Ti$_4$AlC$_3$ (P6$_3$/mmc, hexagonal) was studied in r2SCAN, where its volume equals 12 Å³ per atom.

Within PET-OMat-S (machine-learned potential), Mo$_4$SiC$_2$P (P$\bar{6}$m2, hexagonal) is found to have a volume of 13 Å³ per atom.

Ba$_8$Bi$_4$O$_3$ (C2, monoclinic) was studied in r2SCAN+rVV10, where its volume equals 37 Å³ per atom.

MgSc2In (Pmmm) was studied in HSE06, where its volume equals 23 Å³ per atom.

InBNP (R3m) (at 5 GPa) was studied in r2SCAN, where its volume equals 13 Å³ per atom.

Within r2SCAN+rVV10, KS6 (P1) is found to have a volume of 27 Å³ per atom.

hexagonal Ag1 La3 S7 Sn1 (P63) was studied in r2SCAN+rVV10, where its volume equals 24 Å³ per atom.

B1 CdO was studied in LDA, where its volume equals 13 Å³ per atom. In experiments on CdO (Fm-3m), the volume is 12.94 Å³/atom (diffraction).

Within r2SCAN, HfPdNiAl (F$\bar{4}$3m, cubic) is found to have a volume of 15 Å³ per atom.

L12 YPd$_3$ was studied in PET-OMAD-S (machine-learned potential), where its volume equals 17 Å³ per atom. Measurements on it find a volume of 16.89 Å³/atom (diffraction).

La2AuAl7 (P4mm) was studied in vdW-DF-C09, where its volume equals 21 Å³ per atom.

C$_8$H$_{18}$N$_2$S (P$\bar{1}$, triclinic) was studied in r2SCAN+rVV10, where its volume equals 8 Å³ per atom.